DFT results

r2SCAN predicts that tetragonal diiron arsenide (P4/nmm) has a m_spin(Fe) of 2.94 μ_B. Experimentally, it has an ordered moment of 1.28 μB (for Fe, 290 K, Fe I site). rev-vdW-DF2 predicts that Fe3Si (Fm-3m) has a m_spin(Fe) of 2.51 μ_B. Experiment gives Fe3Si (Fm-3m) an ordered moment of 2.2 μB (D0_3 (AlFe3 type), for Fe, 0 K, C site). HSE06+D3 predicts that L12 FePd3 has a m_spin(Fe) of 3.81 μ_B and a m_spin(Pd) of 0.37 μ_B. In the lab, it shows an ordered moment of 2.7 μB (Cu3Au type, for Fe) and an ordered moment of 0.35 μB (AuCu3 type, for Pd). HSEsol gives cubic iron(II) orthogermanate (Fd-3m) a m_spin(Fe) of 3.46 μ_B. As measured, it has an ordered moment of 3 μB (for Fe, give or take 0.1, in a non-coplanar order with six propagation vectors, by neutron diffraction, on a single crystal).